DFT results

| Formula | Symmetry | System | observed | Functional | Remark | E_form [eV/atom] |
|---|---|---|---|---|---|---|
| ZrFe4P2 | P42/mnm | - | - | r2SCAN | - | -0.62 |
| Ti4TaC4 | I4/m | - | - | MACE-MPA-0 (machine-learned potential) | - | -0.82 |
| Cu6ZnGa3 | P21/m | - | - | r2SCAN | - | -0.09 |
| PtRh₂Y₄ | #166 | - | - | r2SCAN | - | -0.89 |
| Y2Ru5SiB2 | P4/mbm | - | - | r2SCAN | - | -0.56 |
| ZnSO₄·7H₂O | #19 | - | formation enthalpy = -3077 kJ/mol for ZnSO4(H2O)7 (orthorhombic) | HSE06+D3 | - | -1.20 |
| RbS₂Sc | #194 | - | - | TM | - | -1.86 |
| Al₅Ga₆La₃Sc | #22 | - | - | MACE-MPA-0 (machine-learned potential) | - | -0.53 |
| AgAl₂CuSe₄ | #121 | - | - | r2SCAN | - | -0.71 |
| AuLa₂Pt₄Si₃ | #115 | - | - | r2SCAN | - | -1.03 |
| PtS₂SnTe₂ | #156 | - | - | r²SCAN+D3(BJ) | - | -0.46 |
| Mo0.25Nb0.75Se2 | R3m | random alloy | - | r²SCAN+rVV10 | - | -0.93 |
| Br₆MnPd | #12 | - | - | r²SCAN+U+rVV10 | - | -0.58 |
| C₅H₉Cl₂O₃V | #15 | - | - | r²SCAN+rVV10 | - | -0.66 |
| As₄CdIn₄Te | #82 | - | - | r²SCAN+rVV10 | - | -0.35 |
| BiMg₄NSb | #63 | - | - | r2SCAN | - | -0.53 |
| GaPdRhZn | #216 | - | - | HSE06 | doubtful: it includes the strain energy of another functional's geometry | -0.78 |
| RbAuTe2 | P4/mbm | - | - | r²SCAN+rVV10 | - | -0.60 |
| B₄InSb₅ | #44 | - | - | PBEsol | - | 0.40 |
| B₄C₂Ni₃RhY₂ | #21 | - | - | MACE-MPA-0 (machine-learned potential) | - | -0.56 |
| Ca₂LaZn₃ | #123 | - | - | HSE06 | doubtful: it includes the strain energy of another functional's geometry | -0.23 |
| AgAlPbTe₃ | #8 | - | - | PBEsol | - | -0.21 |
| TaNb6WC4 | P3m1 | - | - | HSE06 | - | -0.61 |
| In2SeS | Pmn21 | - | - | r2SCAN | - | -0.68 |
| ordered CdS₀.₅Se₀.₅ | #156 | - | - | PBEsol | - | -0.59 |
| Zr8C4O | P-4m2 | - | - | PBEsol | - | -1.03 |
| Ag₂Au₂La | #139 | - | - | SOGGA | - | -0.38 |
| bismuth tellurium iodide | #156 | - | formation enthalpy = -82.58 kJ/mol (298 K, EMF data of Aliev and Babanly 2008) | PBE | - | -0.37 |
| Al₃Ir₂PdY₃ | #189 | - | - | r2SCAN | - | -0.93 |
| Al₄Au₄La₃ | #71 | - | - | r2SCAN | - | -0.81 |
| CaReBr6 | R-3 | - | - | r²SCAN+rVV10 | - | -1.07 |
| Mn4AuGeC2 | P-6m2 | - | - | r2SCAN | - | -0.07 |